DFT results

Task: estimate the r2SCAN+rVV10 result for CdLa2Te4 (Fd-3m).
Answer: mass per unit volume 5.48 g/cm³, ΔE vs. competing phases 113 meV atom⁻¹ and cohesive energy 4.21 eV atom⁻¹

Q: What does r2SCAN+rVV10 give for CdRbSb (P4/nmm)?
A: The mass per unit volume is 5.27 g/cm³, the ΔE vs. competing phases is -102 meV atom⁻¹ and the cohesive energy is 2.16 eV atom⁻¹.

Q: What does r²SCAN give for CoGeTa (Pnma)?
A: The mass per unit volume is 12.56 g/cm³, the ΔE vs. competing phases is 111 meV atom⁻¹, the cohesive energy is 5.88 eV atom⁻¹ and the DOS(EF) is 0.22 per eV per atom.

Task: estimate the r²SCAN result for Pt4Sb4Ti3 (P-43m).
Answer: mass per unit volume 9.95 g/cm³ and cohesive energy 5.11 eV atom⁻¹

Q: What does GGA-PBE give for Hf4IN5 (P-3m1)?
A: The mass per unit volume is 10.22 g/cm³ and the cohesive energy is 6.71 eV atom⁻¹.

Q: What does GGA-PBEsol give for Al2Ge2La (P-3m1)?
A: The mass per unit volume is 5.104 g/cm³, the average nearest-neighbor distance ⟨dNN⟩ is 2.661 angstrom, the a-axis lattice constant is 4.279 angstrom, the c is 6.938 angstrom and the mean bond length between the La site and its 6 nearest neighbours is 3.095 angstrom.
When it is measured, a = 4.297, c = 7.013 Å (powder, X-ray diffraction).

Q: What does r²SCAN give for Cs2FeH5 (C2/m)?
A: The mass per unit volume is 3.83 g/cm³ and the cohesive energy is 2.31 eV atom⁻¹.

Q: What does r2SCAN+U give for AlCoLa2O6 (R-3) (without spin polarization)?
A: The mass per unit volume is 6.99 g/cm³.

Task: estimate the GGA-PBE result for PbBi2O4 (R-3m).
Answer: mass per unit volume 7.91 g/cm³, ΔE vs. competing phases 79 meV atom⁻¹ and cohesive energy 4.01 eV atom⁻¹

Task: estimate the r²SCAN result for Cu2Sn2Th (P4/nmm).
Answer: mass per unit volume 9.54 g/cm³, cohesive energy 4.42 eV atom⁻¹ and DOS(EF) 0.221 per eV per atom

Q: What does r²SCAN give for Au2Ca2PbSr4 (Immm)?
A: The mass per unit volume is 5.46 g/cm³, the ΔE vs. competing phases is 53 meV atom⁻¹, the cohesive energy is 2.94 eV atom⁻¹ and the DOS(EF) is 0.59 per eV per atom.

Q: What does r²SCAN give for Fe3CoN (Pm-3m)?
A: The mass per unit volume is 7.45 g/cm³, the ΔE vs. competing phases is 133 meV atom⁻¹, the cohesive energy is 4.72 eV atom⁻¹ and the DOS(EF) is 0.96 per eV per atom.

Q: What does r2SCAN+rVV10 give for Br3InTl2 (Cmcm)?
A: The mass per unit volume is 6.53 g/cm³, the ΔE vs. competing phases is 13 meV atom⁻¹ and the cohesive energy is 2.84 eV atom⁻¹.

Task: estimate the r²SCAN result for Pt5Ru4Sb (Cmmm).
Answer: mass per unit volume 16.47 g/cm³, ΔE vs. competing phases 69 meV atom⁻¹, cohesive energy 5.67 eV atom⁻¹ and DOS(EF) 0.74 per eV per atom

Q: What does r²SCAN give for InLi5O4 (C2/m)?
A: The mass per unit volume is 3.90 g/cm³, the ΔE vs. competing phases is 5 meV atom⁻¹ and the cohesive energy is 4.13 eV atom⁻¹.

Task: estimate the r²SCAN result for Tc3Ir (P63/mmc).
Answer: mass per unit volume 14.26 g/cm³, cohesive energy 6.72 eV atom⁻¹ and DOS(EF) 0.94 per eV per atom

Task: estimate the r2SCAN+rVV10 result for ordered K0.5Li0.5As (C222_1).
Answer: mass per unit volume 3.19 g/cm³ and cohesive energy 2.75 eV atom⁻¹

Q: What does GGA-PBEsol give for Ba2O11Rb2Sr2W2 (P1)?
A: The mass per unit volume is 6.35 g/cm³.

Task: estimate the r2SCAN+U+rVV10 result for CdI7MnW (C2/m).
Answer: mass per unit volume 5.75 g/cm³ and ΔE vs. competing phases 15 meV atom⁻¹

Task: estimate the r²SCAN result for CuKS4Sc2 (Cmcm).
Answer: mass per unit volume 3.30 g/cm³, ΔE vs. competing phases 7 meV atom⁻¹ and cohesive energy 4.83 eV atom⁻¹

Task: estimate the r²SCAN result for CK2N2 (P2_1).
Answer: mass per unit volume 2.03 g/cm³, ΔE vs. competing phases 26 meV atom⁻¹ and cohesive energy 4.35 eV atom⁻¹

Q: What does r²SCAN give for F6Li2RbSc (R3m)?
A: The mass per unit volume is 2.94 g/cm³, the ΔE vs. competing phases is 77 meV atom⁻¹ and the cohesive energy is 4.85 eV atom⁻¹.

Task: estimate the r²SCAN result for KMoO6V (Pnma).
Answer: mass per unit volume 3.65 g/cm³, ΔE vs. competing phases 12 meV atom⁻¹ and cohesive energy 5.47 eV atom⁻¹

Task: estimate the r2SCAN+D4 result for Al2BiTe2 (P-3m1).
Answer: mass per unit volume 5.14 g/cm³ and ΔE vs. competing phases 30 meV atom⁻¹

Task: estimate the GGA-PBE result for Ga2Ge4Mn6Sc (P6/mmm).
Answer: mass per unit volume 7.24 g/cm³, ΔE vs. competing phases 20 meV atom⁻¹, cohesive energy 3.93 eV atom⁻¹ and DOS(EF) 0.71 per eV per atom

Task: estimate the r2SCAN+rVV10 result for CsHg2Br5 (I4/mcm).
Answer: mass per unit volume 5.26 g/cm³, ΔE vs. competing phases 67 meV atom⁻¹ and cohesive energy 2.09 eV atom⁻¹

Q: What does r2SCAN+rVV10 give for As4CdSi2Zn (I-42m)?
A: The mass per unit volume is 4.93 g/cm³ and the cohesive energy is 3.26 eV atom⁻¹.

Q: What does r²SCAN give for CInLu3 (Pm-3m)?
A: The mass per unit volume is 10.07 g/cm³, the ΔE vs. competing phases is -196 meV atom⁻¹, the cohesive energy is 5.31 eV atom⁻¹ and the DOS(EF) is 0.07 per eV per atom.

Q: What does r²SCAN give for GeK3Pt5 (Imma)?
A: The mass per unit volume is 11.07 g/cm³, the cohesive energy is 4.18 eV atom⁻¹ and the DOS(EF) is 0.36 per eV per atom.

Q: What does r²SCAN give for BaGe2 (Imma)?
A: The mass per unit volume is 5.51 g/cm³, the cohesive energy is 3.82 eV atom⁻¹ and the DOS(EF) is 0.431 per eV per atom.
In the lab, BaGe2 (orthorhombic BaSi2 type, Pnma) shows a density of 5.14 g/cm³.

Q: What does GGA-PBEsol give for CsHgSb (P6_3/mmc)?
A: The mass per unit volume is 6.43 g/cm³ and the DOS(EF) is 0.04 per eV per atom.

Task: estimate the r²SCAN result for CuAsF6 (R-3).
Answer: mass per unit volume 4.06 g/cm³, ΔE vs. competing phases 94 meV atom⁻¹ and cohesive energy 3.52 eV atom⁻¹